Reported measurements

## AuZn3 (cubic Pm3n, Pm-3n, Z = 8)
Experimental results
cell volume V: 491 Å³

## LaCrO3 (Pnma, Z = 4, diffraction)
Experimental results
cell volume V: 234 Å³